DFT results

We ran r2SCAN on YbAgAuSi₂ (I4̄m2) and found that its heat of formation is -0.47 eV per atom. When Sc3SnCN (P-3m1) is calculated with r2SCAN, the unscreened Drude plasma energy is 3.88 eV, the minimum unscreened plasma energy over polarizations is 0.26 eV, the ħω of the lowest plasmon is 13.17 eV, the solar absorptance of an opaque sample is 47 %, the visible light transmittance of a 10 nm film is 35 % and the width of the photon-energy range with hyperbolic dispersion is 0.37 eV. We ran PBEsol on Sc₂Ni₂Ge (Immm) and found that its average volume per atom is 15.3 Å3/atom. When amorphous 86.4SnO₂–13.6Ga₂O₃ (mol%) is calculated with r²SCAN+rVV10 (remark: a learned potential made the glass; this method failed its lab check; its conductivities tend to be low), the thermal conductivity at 600 K from Allen-Feldman theory is 0.965 W/(m·K). We ran r2SCAN on InAl₅As₄P₂ (P3m1) and found that its computed VBM–CBM gap is 1.85 eV. When Ag₈MgZn₁₅Ga₈S₃₂ (I4̄) is calculated with r²SCANh, the computed VBM–CBM gap is 2.75 eV. We ran r2SCAN on Fe₂Co₃ (I4/mmm) (remark: metallic, and in good metals electrons carry most of the heat) and found that its electronic thermal conductivity at room temperature from the Wiedemann–Franz law (PBEsol) is 290 W/(m·K), its Pugh ratio (K/G) is 1.67, its longitudinal sound velocity is 6.54 km/s, its shear-wave speed cs is 3.78 km/s, its Debye sound velocity vD is 4.19 km/s, its Debye temperature θD is 556 K and its glass limit of κ_lat is 1.6 W/(m·K). We ran DD-RSH-CAM on the point defect Zn(Se) in Zn₃BeSe₄ (I4̄2m) and found that its double acceptor level (-1/-2) above Ev is 3.51 eV and its double acceptor level (-1/-2) below Ec is 0.09 eV. When CuNiO₂ (I4₁22) (+3% isotropic strain within the (100) plane) is calculated with HSE06, the average volume per atom is 10.3 Å3/atom. As measured, Na (Im-3m) has a volume of 39.49 Å³/atom (293 K, diffraction). When Na (Im-3m) is calculated with r2SCAN, the average volume per atom is 37.7 Å3/atom. When YbO₂ (C2/m) is calculated with r2SCAN, the conduction-band effective mass is 29.00 mₑ. When the point defect Mg(Ga) in Ga₅As₃S₃ (Pmm2) (2g site at (0, 0.35, 0.03)) is calculated with r²SCAN with HSE06 band edges (remark: further charges may be stable), the acceptor level (0/-1) above Ev is 0.49 eV and the acceptor level (0/-1) below Ec is 1.22 eV. We ran r2SCAN on Sr6AlIr2O12 (C2/m) and found that its d(log moment)/d(log volume) is 0.04 and its bulk modulus B is 141 GPa. When MgMnVF6 (P42nm) is calculated with r²SCAN+U and HSE06, the high-frequency relative permittivity is 2.20, the ionic dielectric constant is 3.24, the real part of the refractive index is 1.48, the optical birefringence is 0.027, the optical reflectivity at photon energies below Eg is 0.038 and the αe is 7.48 Å³ per formula unit. We ran r²SCAN, at 300 K with vibrations on YMgCo₂Ni₂ (Imm2) and found that its vibrationally corrected r²SCAN volume at room temperature is 14.49 Å3/atom. When Li₅PSe₄F₂ (Amm2) is calculated with r2SCAN, the conduction-band effective mass is 0.59 mₑ. When the (101) surface of LuCoGa (Pnma) is calculated with RPBE, the ΔE_ads of undissociated N₂ at the RPBE level is -1.02 eV. We ran r2SCAN on CaCo₄Ga₈ (I4/mmm) and found that its incompressibility is 108 GPa. We ran r²SCAN with HSE06 band edges on the point defect V(Cu) in Cu₂HfTe₂Se (C2/m) (4i site at (0.29, 0, 0.58), under the growth conditions most favorable for the defect) and found that its formation energy (EF = Eg/2) is -0.03 eV. When LaZr₂Ag (P4mm) is calculated with r2SCAN, the Drude plasma frequency is 3.60 eV, the RMS Fermi velocity is 3.87 ×10⁵ m/s, the ρ·λ is 15.6 ×10⁻¹⁶ Ω m², the lowest Drude plasma frequency is 2.98 eV, the Drude plasma energy (maximum over directions) is 3.88 eV and the best-axis ρλ is 13.5 ×10⁻¹⁶ Ω m². We ran r2SCAN on HfAs₂O₇ (C2/c) and found that its occupation n_5d per Hf atom is 1.7, its band center ε_5d − E_VBM of occupied Hf states is -3.20 eV, its occupation n_4s per As atom is 0.5, its band center ε_4s − E_VBM of occupied As states is -8.52 eV, its occupation n_4p per As atom is 1.2 and its band center ε_4p − E_VBM of occupied As states is -4.64 eV. When MnCuPtAu (Pmmm) (lattice parameters set to MnIrPtAu values) is calculated with PBEsol+DMFT, the computed VBM–CBM gap is 0.00 eV. We ran HSE06 on Pb₂IF₃ (Cmcm) and found that its computed VBM–CBM gap is 3.92 eV. When half-Heusler MgPdSb (F-43m) is calculated with r2SCAN, the 1D u_rms(Mg) at 298 K is 0.102 Å, the 1D u_rms(Pd) at 298 K is 0.092 Å and the 1D u_rms(Sb) at 298 K is 0.083 Å. When Y₄GeO₈ (Pnma) is calculated with r2SCAN, the germanium electric field gradient (Vzz) is 3.26 ×10²¹ V/m², the asymmetry parameter of the electric field gradient at Ge is 0.28, the size of the Ge NMR quadrupolar coupling CQ is 15.4 MHz and the position of the highest-frequency peak in the germanium NQR spectrum is 2.56 MHz. When YRh₂GaGe (I4mm) is calculated with r2SCAN, the maximum ρλ over the transport axes is 20.1 ×10⁻¹⁶ Ω m². When Ca on Si's site in 4H-SiC (P63mc) (site 2a at 0 0 0) is calculated with DD-RSH-CAM (remark: further charges may be stable), the donor level (+1/0) above Ev is 0.81 eV, the donor level (+1/0) below Ec is 2.54 eV, the acceptor level (0/-1) above Ev is 1.24 eV, the acceptor level (0/-1) below Ec is 2.12 eV, the double acceptor level (-1/-2) above Ev is 1.82 eV and the double acceptor level (-1/-2) below Ec is 1.54 eV. When TaW₅ (P3̄m1) is calculated with LAK, the D(E) averaged from about 0.2 eV below to about 0.2 eV above EF is 0.305 states/eV per atom. When KTlWS₄ (P2₁/m) is calculated with r²SCAN+rVV10, the electron effective mass along b is 0.60 mₑ, the effective electron mass at 17° to the a direction is 1.3 mₑ and the effective electron mass at 17° to the ab-plane normal is 5.6 mₑ. We ran r2SCAN on the point defect V(Cu)× in stannite Cu₂ZnGeSe₄ (Cu-rich chemical potentials) and found that its unrelaxed defect formation energy is 0.38 eV. We ran r²SCAN+rVV10 on LaFeB (P4/nmm) and found that its total magnetic moment per atom is 0.00 μB per atom. We ran r2SCAN on Mg₈Pd₂Si (C2/m) and found that its occupation n_4d per Pd atom is 9.7, its occupied Pd 4d band center relative to the Fermi level is -3.44 eV, its occupation n_3p per Si atom is 4.4 and its occupied Si 3p band center relative to the Fermi level is -2.74 eV.